{"compound": "HfRu2Si", "space_group": "Fm-3m", "system": "electrons in the conduction band", "method": "r2SCAN + spin-orbit coupling", "remark": "The undoped crystal's own electrons and holes change the coefficient by 10 μV/K or more up to 10¹⁸ per cm³ at 300 K, up to 10¹⁹ at 600 K and up to 10²⁰ at 900 K, and the second set's often at heavier doping and lower temperature too. Those values, of which some even have their sign reversed, hang on the gap, and on giving electrons and holes the same relaxation time. HSE06 gives these bands a gap of 0.80 eV", "max. power factor/τ (T = 300 K) [×10¹⁰ W/(m K² s)]": 39, "max. power factor/τ (T = 600 K) [×10¹⁰ W/(m K² s)]": 82, "max. power factor/τ (T = 900 K) [×10¹⁰ W/(m K² s)]": 110}
{"compound": "YF3", "space_group": "P-3c1", "system": "at 300 K", "method": "r2SCAN", "size of cubic forces relative to harmonic forces in per cent for classical thermal motion": 14, "Γ_4ph as a percentage of Γ_total for heat-carrying phonons": 10, "percentage contribution of tunneling to thermal conductivity": 43}
{"compound": "CrLaO3", "space_group": "Imma", "method": "PBEsol", "theoretical smallest valence-to-conduction band gap at the same k-point [eV]": 1.302, "expt.": "CrLaO3 (orthorhombic, Pnma): optical gap = 3.4 eV (optical measurement)"}
{"compound": "BaP2RhRu", "space_group": "I-4m2", "method": "MACE-MPA-0 (machine-learned potential)", "compression modulus [GPa]": 78}
{"compound": "Al3Be2Li3Mg2S10", "space_group": "P2_1", "method": "r2SCAN", "shear modulus μ [GPa]": 27, "Young modulus [GPa]": 70}
{"compound": "Er4RhIn", "space_group": "F-43m", "method": "r2SCAN", "real part of the dielectric constant at a wavelength of 633 nm": 0.82, "imaginary part of the relative permittivity at 633 nm": 14}
{"compound": "Ca5Sb3Br", "space_group": "P63/mcm", "method": "r2SCAN+rVV10", "minimum calcium–bromine bond distance d_min [angstrom]": 2.99, "minimum calcium–antimony bond distance d_min [angstrom]": 3.15}
{"compound": "Tl2PoTe3", "space_group": "P-3m1", "method": "r2SCAN+rVV10", "average volume per atom [Å3/atom]": 34.4}
{"compound": "C2MoTi2(2 0 -1)", "space_group": "C2/m", "method": "r2SCAN", "work function [eV]": 3.96}
{"compound": "GaN6Sc4Y", "space_group": "Pmmm", "method": "HSE06", "mass per unit volume [g cm⁻³]": 5.049, "average nearest-neighbor distance [angstrom]": 2.221, "cell length a [angstrom]": 3.189, "cell parameter along the b axis [angstrom]": 4.563, "lattice parameter c [angstrom]": 9.549, "Ga-site bond length averaged over the 6 nearest neighbours [angstrom]": 2.223}
{"compound": "BaCa(CO3)2", "space_group": "C2/c", "method": "r2SCAN", "⟨q_Bader⟩(Ba) [e]": 1.68, "⟨q_Bader⟩(Ca) [e]": 1.68, "⟨q_Bader⟩(C) [e]": 2.34, "⟨q_Bader⟩(O) [e]": -1.34}
{"compound": "BPt2", "space_group": "Pnnm", "method": "r2SCAN", "perceptual lightness L*": 73, "a*": 1, "color parameter b*": 0.00, "CIE 1976 a,b chroma": 1}
{"compound": "interface of AlAs0.375Sb0.625 with In0.1875Al0.8125As0.4375Sb0.5625 on In0.8125Al0.1875As(001)", "method": "HSE06 + spin-orbit coupling", "barrier height for electrons going from AlAs0.375Sb0.625 to In0.1875Al0.8125As0.4375Sb0.5625 [eV]": 0.089, "barrier height for holes going from AlAs0.375Sb0.625 to In0.1875Al0.8125As0.4375Sb0.5625 [eV]": -0.031, "theoretical bandgap of AlAs0.375Sb0.625 [eV]": 1.453, "theoretical bandgap of In0.1875Al0.8125As0.4375Sb0.5625 [eV]": 1.512}
{"compound": "Al2Ti", "space_group": "Cmmm", "method": "EAM (force field)", "frequency of the lowest Γ-point optical mode (negative values denote imaginary frequencies) [cm-1]": 201.9}
{"compound": "Sb2SrZn2", "space_group": "Pnma", "system": "temperature: 300", "method": "r2SCAN+rVV10", "lattice thermal conductivity along the c axis at 300 K (BTE, r2SCAN) [W m-1 K-1]": 0.76, "expt.": "Sb2SrZn2 (P-3m1): thermal conductivity = 2.1 W/(m K)"}
{"compound": "Sb(0001) (R-3m) on GaP(110) (F-43m)", "method": "r2SCAN+rVV10 with HSE06 band edges", "remark": "this method failed a lab check: a barrier's change between two metals on one substrate", "barrier height ΦBn [eV]": 1.25, "barrier height ΦBp [eV]": 0.964}
{"compound": "CaO3Sr2", "space_group": "P-3m1", "system": "chlorine on the oxygen site, 2d site at (1/3, 2/3, 0.85), at the chemical potential limit minimizing the defect formation energy", "method": "r2SCAN with HSE06 band edges", "defect formation energy E^f for a mid-gap Fermi level [eV]": 0.00}
{"compound": "Ba3As2O8(0001) (R-3m) with an Al(111) (Fm-3m) overlayer, coincidence cell 2", "method": "r2SCAN+rVV10", "remark": "this method failed a lab check: work of separation", "work of separation [J/m²]": 0.470}
{"compound": "AuCu3", "space_group": "Pmmn", "method": "r2SCAN", "⟨q_Bader⟩(Cu) [e]": 0.19, "⟨q_Bader⟩(Au) [e]": -0.58}
{"compound": "Ca3Mg7Ag2", "space_group": "R-3m", "method": "r2SCAN", "interband contribution to ε2 at 0.5 eV": 88, "interband contribution to ε2 at 0.75 eV": 52, "interband contribution to ε2 at 1 eV": 31, "interband contribution to ε2 at 1.25 eV": 18, "interband contribution to ε2 at 1.5 eV": 9.8, "interband contribution to ε2 at 2 eV": 5.1}
{"compound": "CKO7PV", "space_group": "P2_1", "method": "r2SCAN+U", "magnitude of the V quadrupole coupling constant [MHz]": 8.27, "maximum vanadium nuclear quadrupole resonance (NQR) frequency [MHz]": 1.75, "main component Vzz of the EFG tensor at C [×10²¹ V/m²]": 2.74, "quadrupole asymmetry parameter for carbon": 0.64, "main component Vzz of the EFG tensor at P [×10²¹ V/m²]": -2.15, "quadrupole asymmetry parameter for phosphorus": 0.79}
{"compound": "Mg2HgZn2Te5", "space_group": "Imm2", "system": "neutral Hg interstitial, 30-atom cell, from the pure elements", "method": "HSE06", "energy of formation [eV]": 1.49}
{"compound": "GaMn2Ta", "space_group": "P4/mmm", "method": "PET-OMat-S (machine-learned potential)", "compression modulus [GPa]": 179}
{"compound": "B2La5N6", "space_group": "C2/m", "method": "r2SCAN", "minimum boron–nitrogen bond distance d_min [angstrom]": 1.47, "minimum lanthanum–nitrogen bond distance d_min [angstrom]": 2.49}